Simulation summary

Within hybrid DFT (HSE06), CuMg2InSe4 (Cm, no. 8) is found to have a calculated smallest valence-to-conduction band separation at the same k-point of 1.03 eV, a calculated band gap with SOC of 1.01 eV and a calculated minimum direct band gap with spin-orbit coupling of 1.01 eV. Within DFT (r2SCAN), AgAu2Al2 (P-1) is found to have a reflectivity for light of wavelength 450 nm of 65 %, a reflectivity for light of wavelength 550 nm of 63 %, a reflectivity for light of wavelength 633 nm of 63 % and a reflectivity for light of wavelength 650 nm of 63 %. Within PET-OMAD-S (machine-learned potential), ordered Sn0.5Si0.125Ge0.375 (R3m, no. 160) is found to have a lowest ω_opt(Γ) (< 0 if imaginary) of 31.41 1/cm. Within DFT (r2SCAN), 3R-silver gallium oxide (+4.5% [11-20]/[0001] shear strain) (remark: without LO-TO splitting) is found to have a highest-frequency Γ mode without LO–TO splitting of 669 1/cm. As measured, unstrained AgGaO2 (3-layer polytype, R-3m) has a highest zone-centre phonon of 674 cm⁻¹ (powder, Raman). Within Boltzmann equation in r²SCAN, with Al's mass set to 58.9, calcite-type aluminum orthoborate (temperature: 300, grain: 20, mass of: Al, mass: 58.9) is found to have a wave-like tunneling fraction of the lattice thermal conductivity at room temperature from the Boltzmann transport equation in r2SCAN with the mass of one element altered of 1.36 %, a r2SCAN BTE 4ph share of heat-carrying phonon scattering at room temperature with mass substitution on one element of 2.3 %, a phonon mean free path at 50% cumulative lattice thermal conductivity at room temperature (BTE, r2SCAN, one element's mass changed) of 54.6 nm, a r2SCAN phonon thermal conductivity in the a direction at room temperature from Boltzmann transport theory with one element's mass artificially altered of 27.50 W/m·K, a κ_L along b at room temperature (r2SCAN, phonon BTE, modified mass for one element) of 27.50 W/m·K and a c-axis lattice thermal conductivity at room temperature from the Boltzmann transport equation in r2SCAN with the atomic mass of one element altered of 26.35 W/m·K. Ba2PdAg (P2_1/m, no. 11) was studied in DFT (r2SCAN), where its Drude plasma energy ħΩ_p equals 3.43 eV, its v_F,rms equals 4.99 ×10⁵ m/s, its resistivity–mean free path product (ρλ) equals 22.1 ×10⁻¹⁶ Ω m², its ω_p,min equals 3.11 eV, its Drude plasma energy (maximum over directions) equals 3.76 eV and its figure of merit ρλ along the optimal transport axis equals 19.4 ×10⁻¹⁶ Ω m². Within DFT-PBEsol, La2SbSe (Fd-3m, no. 227) (biaxially strained by +2.4% in the (001) plane, cell otherwise fixed) is found to have a density of states N(E) averaged over approximately E_F ± 0.4 eV of 0.479 states/eV per atom, a strain-induced change in total energy of 17.81 meV per atom and a half-trace of the in-plane stress tensor (compression negative) of 3.689 GPa. CsCuCdSiTe4 (P3_1, no. 144) (temperature: 300) was studied in Boltzmann equation in PET-MAD, on a structure that the potential relaxed and DFT didn't, where its relative coherence contribution to the lattice thermal conductivity at room temperature (BTE, machine-learned potential) equals 18.57 %, its Γ_4ph/Γ_total of heat-carrying modes (300 K, BTE, ML potential) equals 7.1 %, its phonon MFP at 50% of cumulative κ_L at room temperature from the Boltzmann transport equation with an MLIP equals 40.8 nm, its a-axis lattice thermal conductivity at room temperature (BTE, machine-learned potential) equals 0.82 W/m·K, its κ_lat along the b axis at room temperature from the phonon Boltzmann equation with a machine-learned potential equals 0.82 W/m·K and its c-axis κ_lat at room temperature from Boltzmann transport with a machine-learned force field equals 0.84 W/m·K.